crystal & space group & case & lab value & functional & remark & result \\
\hline
YRuO4 & P2_1/c & - & - & r2SCAN & - & critical temperature for antiferromagnetic order 228 K; mean-field estimate of the ordering temperature 474 K; Curie–Weiss θ -566 K; spin-wave bandwidth 99 meV; maximum spin-wave velocity 39 km/s \\
8H-silicon carbide(11-20) surface & P6_3mc & - & SiC (phase not stated): surface ionisation energy = 6.5 eV (approximate value) & r2SCAN & - & surface ionization potential 5.56 eV \\
Fe3PtPdNi7 & Pmm2 & neutral Pt vacancy, relative to the pure elements, supercell of 48 atoms & - & PBEsol & - & formation energy E_f 2.26 eV \\
a-In9Sb27Se54S10 & - & - & - & r2SCAN+rVV10 & a learned potential made the glass; this method failed its lab check; its conductivities tend to be low & thermal conductivity (Allen-Feldman, 600 K) 0.174 W/(m K) \\
Ba2AgZn2 & Amm2 & - & - & r2SCAN & - & principal EFG component Vzz at the Ag site 7.43 ×10²¹ V/m²; EFG asymmetry parameter η at the Ag site 0.05 \\
Ta10ZrV & C2/m & - & - & HSE06 & - & mean density of states in a window of roughly ±0.4 eV centred on EF 1.165 states/eV per atom \\
C20H18O2N4 & C2/m & - & - & HSE06+D3 & - & calculated electronic band gap 1.57 eV \\
C19H15BrO3 & P-1 & - & - & r2SCAN+rVV10 & - & volume per atom 9.9 Å^3/atom \\
C12H18N2O3S & P-1 & - & - & r2SCAN+rVV10 & - & density of states effective mass for electrons 4.6 m₀; electron effective density of states (Nc) at 300 K 2.5e+20 per cm³; spacing of the two lowest CBs 0.08 eV; effective mass of a hole (m*h) 6.5 m₀; density of states effective mass of holes 4.8 m₀; effective density of states for holes at T = 300 K 2.7e+20 per cm³ \\
Sr5NbN5 & Pbcm & - & - & r2SCAN & - & E_above_hull 0.0 meV per atom; cohesive energy 4.67 eV per atom; mass density 4.74 g/cc \\
NaHoS2 & R-3m & free holes & - & HSE06 & - & S (600 K, doping 1e+18 cm⁻³) 701 uV/K; S (600 K, doping 1e+19 cm⁻³) 503 uV/K; S (600 K, doping 1e+20 cm⁻³) 310 uV/K; S (600 K, doping 1e+21 cm⁻³) 143 uV/K \\
CuNiO3 & Cmmm & double counting: following, bands: r2scan, kelvin: 600 & - & r2SCAN+DMFT at 600 K & - & proportion of states on the magnetic ions at the poorer edge of the DMFT band gap, defined as 0 if the gap is absent or set by a broad band 0.00 % \\
ζ-Fe2N-type ditungsten carbide & - & dilute Sr dopant on a W site & - & r2SCAN & - & enthalpy of solution at saturation 3.69 eV; volume difference relative to the pure host 10.9 Å³ per solute atom \\
LN-type zinc metatitanate & - & In dopant on a Zn site, 1 in every 8 substituted & - & r2SCAN+rVV10 & - & total magnetic moment per cell 1 μB; largest local spin magnetic moment μ_spin 0.128 μB \\
MnPt3(0001) surface & P6_3/mmc & 9.0 Å slab & - & HSEsol & doubtful: it includes the strain energy of another functional's geometry & surface energy 1.80 J/m2 \\
Mg5RhAu2 & Pbam & - & - & r2SCAN & - & 4d-projected electron count per Rh site in the occupied bands 9.0; occupied Rh 4d band centre relative to EF -2.14 eV; 5d-projected electron count per Au site in the occupied bands 9.8; occupied Au 5d band centre relative to EF -5.26 eV \\
GeTe2 & I-42d & - & - & r2SCAN shifted to the HSE06 gap + SOC & - & long-wavelength limit of the optical refractive index n∞ 3.29; ε_inf 10.8; refractive index at 589 nm 3.73; Δn (long-wavelength limit) 0.023; birefringence Δn at 589 nm 0.348; direct absorption edge (α = 1 μm⁻¹) 1.53 eV \\
C6H10Br2HgN2S4 & P-1 & at p = 1.5 GPa & - & HSE06+D3 & - & calculated electronic band gap 3.99 eV \\
TaSe2 & P-6m2 & - & - & r2SCAN+rVV10 & the magnetic order is undecided & maximum local moment m_max 0.40 μB; μ_0M_s 0.14 T; magnitude of the spin polarization at the Fermi level 38 %; energy advantage of parallel spin alignment over the best alternative arrangement 2 meV per magnetic atom \\
La5Rh2Pt2 & Cmce & - & - & r2SCAN & - & average QTAIM atomic volume of La 22.6 Å³; average QTAIM atomic volume of Rh 27.1 Å³; average QTAIM atomic volume of Pt 32.8 Å³ \\
a-Ge23Sb12Te56Se9 & - & - & - & r2SCAN+rVV10 & a learned potential made the glass & ρ 5.433 g/cc; Young's modulus 21.205 GPa; average coordination number Z 2.677; mean bond length ⟨d⟩ 2.703 Å; energy of formation ΔEf 0.004 eV per atom \\
ordered MoSe1.5S0.5 & P3m1 & - & - & r2SCAN+rVV10 & - & (s11 + s12) at T = 0 K 4.20 1/TPa; elastic compliance S13 at 0 K -0.96 1/TPa; elastic compliance S33 at 0 K 21.7 1/TPa \\
Cs3KAg2F9 & P-3m1 & - & - & r2SCAN shifted to the HSE06 gap & - & calculated energy difference ΔE (absorption onset minus band gap) 0.04 eV; direct absorption edge (α = 10 μm⁻¹) 1.18 eV; maximum theoretical PV efficiency for a 0.5-micrometer-thick absorber (direct absorption only) 30.4 % \\
C18H18Br2N2O2 & P-1 & - & volume = 10.70 Å³/atom (296 K, diffraction) & HSE06+D3(BJ) & - & volume per atom 10.1 Å^3/atom \\